Calculated properties

Hf4C3N [P4/mmm] by PET-MAD-S 1.6 (machine-learned potential) -> bulk modulus 222 GPa
RhRuNbO6 [P-31c] by DFT (r2SCAN) -> bulk modulus 249 GPa
Hf₄RuAl intermetallic [I422, no. 97] by DFT (r2SCAN) -> bulk modulus 132 GPa
CuSr₃AsTe₂ [P6₃/mmc, no. 194] by r2SCAN+rVV10 -> bulk modulus 46 GPa
reedmergnerite (NaSi₃BO₈) by vdW-DF-cx, Reuss's bound, as under hydrostatic pressure -> bulk modulus 65 GPa [experiment: bulk modulus = 68.7 GPa (triclinic feldspar, B ordered in T1o, high-pressure powder X-ray diffraction)]
MgSc₂Zn intermetallic [P4/mmm, no. 123] by DFT (PBEsol) -> bulk modulus 61 GPa
Sc₃Sb₂Se [Immm, no. 71] by DFT (r2SCAN) -> bulk modulus 74 GPa
ScZrFe₃Al intermetallic [P6₃mc, no. 186] by DFT (r2SCAN) -> bulk modulus 117 GPa
GaAlP₂O₈ [C2, no. 5] by DFT (r2SCAN) -> bulk modulus 15 GPa [experiment: Al0.5Ga0.5PO4 (alloy, C2221): bulk modulus = 19 GPa (synchrotron X-ray diffraction in a diamond anvil cell)]
Ti₃SiO [Cmcm, no. 63] by r2SCAN+rVV10 -> bulk modulus 186 GPa
NaLiMnS2 [Cm] by hybrid DFT (HSE06) -> bulk modulus 39 GPa
Cs2AgBiCl6 double perovskite [Fm-3m] by optB88-vdW -> bulk modulus 30 GPa
AuIn₂SnBi intermetallic [P3m1, no. 156] by MACE-MPA-0 (machine-learned potential) -> bulk modulus 44 GPa
PdSrGeSi₂ [I4mm, no. 107] by DFT (r2SCAN) -> bulk modulus 87 GPa
Fe₄Ni₁₅Zn intermetallic [P4/mmm, no. 123] by DFT (r2SCAN) -> bulk modulus 207 GPa
Mg₆Ti₂NbPb₃ intermetallic [C2/m, no. 12] by DFT (PBEsol) -> bulk modulus 71 GPa
YMg2Pd4In [R-3m] by DFT (r2SCAN) -> bulk modulus 107 GPa
lanthanum magnesium iridium germanide LaMgIrGe₂ [I-4m2, no. 119] by DFT (r2SCAN) -> bulk modulus 107 GPa
AuSnNb2S4 [P-3m1] by DFT (r2SCAN) -> bulk modulus 88 GPa
Ba₂Rh₅Sn₄ intermetallic [Fmmm, no. 69] by DFT (r2SCAN) -> bulk modulus 90 GPa
NiNF [P-3m1] by r2SCAN+rVV10 -> bulk modulus 73 GPa
Zr₃Ni₂RhAl₃ intermetallic [P-62m, no. 189] by DFT (r2SCAN) -> bulk modulus 151 GPa
titanium niobium carbide Ti₃NbC₃ [Cmcm, no. 63] by MACE-MPA-0 (machine-learned potential) -> bulk modulus 243 GPa
zirconium molybdenum germanide Zr₂MoGe₆ [C222, no. 21] by DFT (r2SCAN) -> bulk modulus 135 GPa